Chlorine has a first ionization potential of 1251 kJ/mol.

In the gas phase, argon has a first ionization potential of 1521 kJ/mol as a free atom.